Computed values

Crystal & Space group & System & Method & Remark & Electron work function [eV] & expt. \\
\hline
Ag3Au & - & (111) thin film, ca. 7 Å thick, outermost silver exchanged for magnesium & PBE & - & 4.00 & - \\
cubic Pa3Sc (211) & No. 221 & - & PBE & - & 3.41 & - \\
cubic manganese metal (Mn) & No. 225 & (110) surface, thickness t = 8.7 Å & PBE & doubtful & 4.34 & Mn (I-43m): work function = 3.83 eV (recommended value) \\
monoclinic TiTaGeSi3 (100) & No. 5 & thickness t = 4.3 Å & RPBE & - & 4.21 & - \\
fluorite-type cobalt disilicide (110) & No. 225 & thickness t = 3.8 Å & PBE & - & 4.75 & CoSi2 (Fm-3m): work function = 4.77 eV (photoemission in ultrahigh vacuum) \\
orthorhombic WSiGe (010) & No. 59 & thickness t = 12.1 Å & LDA & - & 4.69 & - \\
trigonal WMoC (11-20) & No. 156 & thickness t = 7.6 Å & WC & - & 3.96 & - \\
Pt2CuZn & P4/mmm & (110) surface & r2SCAN & - & 4.70 & - \\
B2CTe & - & isolated sheet & LDA & doubtful & 3.30 & - \\
PdNiAgIn2 & P3m1 & (11-20) surface, 8.7 Å film & PBEsol & - & 4.43 & - \\
Ti2TaNb & Immm & (112) surface & r2SCAN+rVV10 & - & 4.48 & - \\
orthorhombic TaWSi4 (100) & No. 65 & thickness t = 4.6 Å & vdW-DF-C09 & - & 4.42 & - \\
RhPt & R-3m & (11-20) surface, 9.5 Å film & PBEsol & - & 5.06 & - \\
rhombohedral ordered CdS0.5Se0.5 (11-20) & No. 166 & thickness t = 6.0 Å & PBEsol & - & 5.03 & - \\
bcc niobium metal (310) & - & - & r2SCAN & - & 3.69 & work function = 4.18 eV (single crystal, (310) face, thermionic emission) \\
hexagonal LaPdBi (10-12) & No. 194 & - & r2SCAN+rVV10 & - & 3.48 & - \\